r²SCAN gives monoclinic LaTaO4 a ΔHf of -3.52 eV/atom. LDA predicts that B1 YN has a ΔHf of -2.34 eV/atom. Measurements on YN (Fm-3m) find a formation enthalpy of -71.5 kcal/mol (fcc, 298 K). MS0 gives In2Ga2BAs5 in R3m (remark: doubtful: it includes the strain energy of another functional's geometry) a ΔHf of -0.07 eV/atom. r²SCAN gives Zr2Ir6B in Fm-3m a ΔHf of -0.89 eV/atom. r²SCAN gives TbOs2 in P63/mmc a ΔHf of -0.34 eV/atom. r²SCAN predicts that Hf3Pt4Si4 in Immm has a ΔHf of -1.01 eV/atom. r²SCAN gives Zr2V3Ge4 in Pnma a ΔHf of -0.67 eV/atom. r²SCAN predicts that ZnSiO3 in Pm-3m has a ΔHf of -1.94 eV/atom. In experiments on ZnSiO3 (orthorhombic, Pbca), the formation enthalpy is -1232 kJ/mol, or -2.554 eV/atom. r²SCAN gives PtCu3 in I4/mmm a ΔHf of -0.14 eV/atom. Experimentally, PtCu3 (Pm-3m) has a formation enthalpy of -43.19 kJ/mol, or -0.1119 eV/atom (powder, direct synthesis calorimetry). r²SCAN predicts that pyrite-type OsSe2 has a ΔHf of -0.27 eV/atom. Experiment gives it a formation enthalpy of -120.1 kJ/mol (298.15 K). r²SCAN predicts that orthorhombic MnNiGe in Pnma has a ΔHf of -0.32 eV/atom. r²SCAN gives PtCu4Zn3 in Pmma a ΔHf of -0.18 eV/atom.